First-principles data

When barium hafnium vanadium oxide (BaHfV2O8) [P-3m1, no. 164] is calculated with r²SCAN, the Pugh's ratio B/G is 2.29, the speed of longitudinal sound waves is 4.98 km/s, the sound velocity vT (shear mode) is 2.62 km/s, the mean sound velocity vm is 2.93 km/s, the T_Debye is 342 K and the theoretical minimum κL is 0.87 W m⁻¹ K⁻¹.
When yttrium scandium silver silicide (YSc2Ag4Si4) [Immm, no. 71] is calculated with r²SCAN, the small-sphere absorption in water over the 400–700 nm range is 13 μm²/μm³ and the small-sphere absorption in water over the 700–1350 nm range is 5.0 μm²/μm³.
When Ti3W3CN5 [P3m1, no. 156] is calculated with OFR2, the density of states within about 0.4 eV of the Fermi energy is 0.445 states/eV per atom.
We ran r²SCAN on strontium platinum gold antimonide (SrPtAuSb2) [P21/m, no. 11] and found that its resistivity–mean free path product along the worst axis is 43.1 ×10⁻¹⁶ Ω m².
When Ag3Au2Zn2 intermetallic [Immm, no. 71] is calculated with r²SCAN, the elastic tensor component C44 is 46.8 GPa, the elastic tensor component C55 is 14.4 GPa and the elastic tensor component C66 is 31.8 GPa.
We ran PET-MAD-S 1.6 (machine-learned potential) on Ba4Hg2BiAsSb2 [Pm] and found that its atomic volume is 36.9 Å³ per atom.
We ran r²SCAN on calcium lanthanum nickel carbide (CaLaNi8C2) [P6/mmm, no. 191] and found that its resistivity–mean free path product along the worst axis is 24.2 ×10⁻¹⁶ Ω m².
When Ca2Ir3AgGe4 [P-4m2] is calculated with r²SCAN, the unscreened plasma frequency is 4.08 eV, the √⟨v_F²⟩ is 4.68 ×10⁵ m/s, the ρλ is 14.5 ×10⁻¹⁶ Ω m², the minimum plasma energy ħω_p is 3.02 eV, the maximum plasma frequency is 4.51 eV and the product of bulk resistivity and mean free path (ρ0λ) along the optimal axis is 12.0 ×10⁻¹⁶ Ω m².
When Ni2Pd3 [C2/c] is calculated with PBEsol+DMFT at 600 K with a fixed double counting, the share of the density of states projected onto magnetic ions at the poorer gap edge in dynamical mean-field theory (0 if there is no gap or a wide band sets it) is 0.00 %.
When SrLa2Mg3 intermetallic [P4/mmm, no. 123] is calculated with r²SCAN, the density of electronic states at εF is 0.84 per eV per atom.
When gadolinium bismuth vanadium oxide (GdBi3V4O16) [C222, no. 21] is calculated with r²SCAN, the effective valence band density of states (300 K) is 1.5e+20 cm^-3, the separation of the two highest valence bands in the VBM spin channel is 0.08 eV and the energy distance to the opposite-spin VBM is 0.01 eV.
We ran r2SCAN and HSE06 on calcium magnesium iridium oxide (Ca2MgIrO6) [P21/c, no. 14] and found that its electronic contribution to the dielectric constant is 5.26, its vibrational part of the static dielectric constant is 11.5, its index of refraction is 2.29, its birefringence is 0.063, its R (below Eg) is 0.154 and its electronic polarisability is 16.1 Å³ per formula unit.
We ran r2SCAN+rVV10 on thallium gold selenide (TlAuSe) [Pmma, no. 51] and found that its electric field gradient Vzz at Tl is 15.8 ×10²¹ V/m², its EFG asymmetry parameter η at the Tl site is 0.21, its electric field gradient Vzz at Se is -20.6 ×10²¹ V/m² and its EFG asymmetry parameter η at the Se site is 0.21.
When C10H8N2OS2 [P-1, no. 2] is calculated with r2SCAN+rVV10, the average Bader charge of C is 0.06 e, the average Bader charge of H is 0.08 e, the average Bader charge of O is -1.17 e, the average Bader charge of N is -0.51 e and the average Bader charge of S is 0.50 e.
We ran r²SCAN on the 99Ru Mössbauer spectrum of strontium ruthenium oxide (SrRu3O9) [P21/m, no. 11] and found that its mean isomer shift δ with respect to metallic ruthenium is 0.11 mm/s.
We ran r²SCAN on BaBi2ZrO6 [R3] and found that its formation energy from the elements is -2.35 eV atom⁻¹.
When Tl2MnF6 [P-3m1] is calculated with TM, the magnetic moment per atom is 0.33 μB per atom.
When Ba4OBr6 [P63mc, no. 186] is calculated with r2SCAN+rVV10, the shortest Ba–O bond length is 2.51 Å and the shortest Ba–Br bond length is 3.27 Å.
We ran r²SCAN on Sc5CuIn4 intermetallic [P4/mmm, no. 123] and found that its shortest Sc–Cu bond length is 2.79 Å and its shortest Sc–In bond length is 3.11 Å.
We ran r²SCAN on zirconium tungstomolybdate (ZrWMoO8) [R3, no. 146] and found that its electron density-of-states effective mass is 4.4 m₀, its 300 K effective density of conduction-band states NC is 2.3e+20 cm^-3, its energy distance from the lowest conduction band to the next is 0.00 eV, its effective mass of a hole (m*h) is 9.3 m₀, its valence-band density-of-states effective mass is 10 m₀ and its effective valence band density of states (300 K) is 7.9e+20 cm^-3.
When lanthanum manganese nitride (LaMnN3) [P-1, no. 2] is calculated with r²SCAN, the average Bader volume of La is 19.4 Å³, the average Bader volume of Mn is 10.3 Å³ and the average Bader volume of N is 12.7 Å³.
We ran r²SCAN on a V_P× center in potassium zinc phosphide (KZn4P3) [R-3m, no. 166] (3b lattice site, (x, y, z) = (0, 0, 0.5), P-rich chemical potential limit) and found that its unrelaxed formation energy E_f is 2.74 eV.
When barium titanium oxide (Ba3Ti2O7) [Fmm2, no. 42] is calculated with DD-r2SCANH with spin-orbit coupling, the DD-r²SCANH direct–fundamental gap difference Eg,dir − Eg is 0.12 eV.
Experiment gives GeS2 (P21/c) a volume of 25.78 Å³/atom (diffraction). When β-germanium(IV) sulfide is calculated with BLYP (remark: it relaxed far from the starting structure), the atomic volume is 60.7 Å³ per atom.
When yttrium nickel manganese oxide (Y4Ni3MnO12) [P-1, no. 2] is calculated with r2SCAN+U, the mh* (18° from c*) is 0.64 m₀, the hole mass mh at 20 degrees from [110] is 1.3 m₀ and the hole mass mh at 11 degrees from [1−10] is 3.6 m₀.
We ran r²SCAN on AgGa4Bi intermetallic [C2/m, no. 12] and found that its imaginary part of the interband dielectric function at 0.5 eV is 101, its imaginary part of the interband dielectric function at 0.75 eV is 89, its imaginary part of the interband dielectric function at 1 eV is 73, its imaginary part of the interband dielectric function at 1.25 eV is 65, its imaginary part of the interband dielectric function at 1.5 eV is 52 and its imaginary part of the interband dielectric function at 2 eV is 36.
We ran r2SCAN+U on Rb2NpBr4F2 [C2/m] and found that its atomic volume is 31.1 Å³ per atom.
When Sr2ZnSbBi [Cmc21, no. 36] is calculated with PBEsol, the atomic volume is 31.7 Å³ per atom.
We ran r²SCAN on TiCo2Pt intermetallic [P4/mmm, no. 123] and found that its mass density is 11.61 g/cc, its cohesive energy per atom is 5.45 eV atom⁻¹ and its total DOS at the Fermi energy is 0.56 per eV per atom.
We ran PBEsol on BeZn2CdTe4 [Pm] and found that its lowest zone-centre optic mode frequency (negative when imaginary) is 40.65 cm⁻¹.
We ran r²SCAN on titanium gold nitride (Ti2AuN) [Cmcm, no. 63] and found that its density of electronic states at εF is 0.36 per eV per atom.
We ran HSE06 on I on S's site in 2H-MoS2 [P63/mmc] and found that its luminescence band width at 300 K for capture of a hole by the defect with charge 0 is 0.18 eV.